Calculated properties

tetragonal La₂ReO₅ in I4/m by vdW-DF-cx → computed minimum direct energy gap 1.035 eV
hexagonal close-packed lead by PET-OMat-S (machine-learned potential) → E − E_fcc 8.99 meV/atom
trigonal LiThCuP₂ in P3m1 by DFT (r2SCAN) → total magnetic moment per atom 0.0 μ_B/atom
TiNbCN in R3m by PBEsol with the coupling to phonons → electronic specific heat coefficient γ 4.97 mJ/(mol K²)
monoclinic LiSr₂Be(B₂O₅)(BO₃) in P2₁/c by DFT (r2SCAN) → total magnetic moment per atom 0.0 μ_B/atom
tetragonal sodium tetrafluoroaurate in I4/mcm by DFT (r2SCAN) → computed lowest direct bandgap 2.59 eV
trigonal CaCd₂P₂ in P3̄m1 by DD-RSH-CAM with spin-orbit coupling → computed energy gap 1.6 eV; vs experimental value: band gap = 1.58 eV (powder, photoluminescence)
double perovskite Ba₂YSbO₆ by the Bethe-Salpeter equation (on r2SCAN's bands) → Bethe-Salpeter binding energy E_b of the first singlet exciton 0.561 eV, singlet–triplet energy gap ΔE_ST 231.2 meV
Th2Rh in I4/mcm by DFT (r2SCAN) → density 12.21 g/cc, signed distance to the hull of all other phases (positive above) 80 meV/atom, cohesive energy 6.37 eV per atom, DOS at the Fermi level 1.00 per eV per atom
W Σ5(210) CSL boundary with two atoms of boron by VASP (PBEsol) → γ_GB -3.35 J m⁻², embrittlement potency -0.490 eV per solute, excess free volume per unit boundary area 0.721 Å
MgPdSb in P63mc by DFT (r2SCAN) → total magnetic moment per atom 0.0 μ_B/atom
CaF2 in Fm-3m, at 4 GPa by HSE06@PBE → computed energy gap 9.8 eV; vs experimental value: CaF2 (fluorite, Fm-3m) at ambient pressure: band gap = 12.0 eV
alpha-lithium boron nitride by DFT (r2SCAN) → electronic dielectric constant 3.64, lowest Γ-point optical vibrational wavenumber 98 cm⁻¹, wavenumber of the highest vibrational mode at the Brillouin zone center with TO–LO splitting 1797 cm⁻¹, frequency of the softest polar mode 138 cm⁻¹, birefringence Δn at zero frequency 2.23
tetragonal WGeSi in I4mm by DFT (r2SCAN) → minimum optical phonon frequency ω_min at the Γ point (imaginary modes negative) 184.9 cm⁻¹
Na2C3O7 in P-1 by a learned potential, which relaxed it where DFT didn't → equilibrium volume predicted by a machine-learned interatomic potential 13.63 Å³ per atom, formation energy (MLIP relaxation, no DFT) -1.682 eV per atom, energy above the convex hull after relaxation with a machine-learned potential alone 37 meV/atom
CdI2-type MgBr2 in P-3m1, sheet, 2 layers by PET-OMAD-S+D3(BJ) (machine-learned potential) → cleaving energy 0.3 J m⁻²
orthorhombic NbMoO₂F₄ in Imm2 by r2SCAN+U → density 3.78 g/cc
3R-zirconium dichloride by r2SCAN+rVV10 → density 4.19 g/cc, signed distance to the hull of all other phases (positive above) -103 meV/atom, cohesive energy 4.91 eV per atom
monoclinic NbS₂ICl in C2/m by derived from perturbation theory for the dielectric response (r2SCAN) → in-plane birefringence 0.258
rhombohedral LiO₃Br in R3m by MACE-MPA-0+D3(BJ) (machine-learned potential) → G_H 8.00 GPa, aggregate Young's modulus Y (VRH) 21.51 GPa, C11 56.32 GPa, C12 32.36 GPa, C13 2.64 GPa, C33 35.85 GPa
orthorhombic CdAlSbSe in Pmn2₁ by r2SCAN+rVV10, averaged at 300 K → ⟨m_h*⟩ 0.31 mₑ
ScMoB4 in P6/mmm by DFT (r2SCAN) → density 5.54 g/cc, signed distance to the hull of all other phases (positive above) 74 meV/atom, cohesive energy 6.44 eV per atom, DOS at the Fermi level 0.31 per eV per atom
hexagonal MgBe₇ in P6̄m2 by DFT (PBEsol) → highest Gamma-point phonon wavenumber of the calculated cell 610.3 cm⁻¹
spinel magnesium scandium sulfide, lattice fixed to that of MgIn₂S₄ by PET-MAD-S 1.6 (machine-learned potential) (remark: without LO-TO splitting) → highest Γ-point phonon frequency 341 cm⁻¹
cassiterite (tin dioxide), uniaxial [001] strain of -1% by HSE06@PBE → computed minimum direct energy gap 2.795 eV; vs experimental value: unstrained SnO2 (P42/mnm): band gap = 3.6 eV (bulk)
hexagonal uranium rhodium germanium in P6̄2m, temperature: 1200 by PET-OMat → thermal expansion anisotropy (α_max − α_min along the cell axes) from 300 K to 1200 K in MD with a universal potential 1.4 ppm/°C
Ba3Hf3GeS10 in P-1 by r2SCAN+rVV10 → total magnetic moment per atom 0.0 μ_B/atom
antifluorite magnesium silicide, uniaxial [001] strain of +3% by DFT (PBEsol) → mean atomic volume 21 Å³ per atom; vs experimental value: unstrained Mg2Si (Fm-3m): volume = 21.34 Å³/atom (diffraction)
otavite (CdCO3) in R-3c by DFT (r2SCAN) → modulus of rigidity (G) 36 GPa, E-modulus 97 GPa
rhombohedral KZn₂(BO₃)Cl₂ in R32 by DFT (r2SCAN) → total magnetic moment per atom 0.0 μ_B/atom
ZrTaRu2 in Fm-3m by DFT (r2SCAN) → density 11.98 g/cc, signed distance to the hull of all other phases (positive above) 57 meV/atom, cohesive energy 7.08 eV per atom, DOS at the Fermi level 0.74 per eV per atom
trigonal TiNbGe in P3m1 by DFT (r2SCAN) → computed energy gap 0.0 eV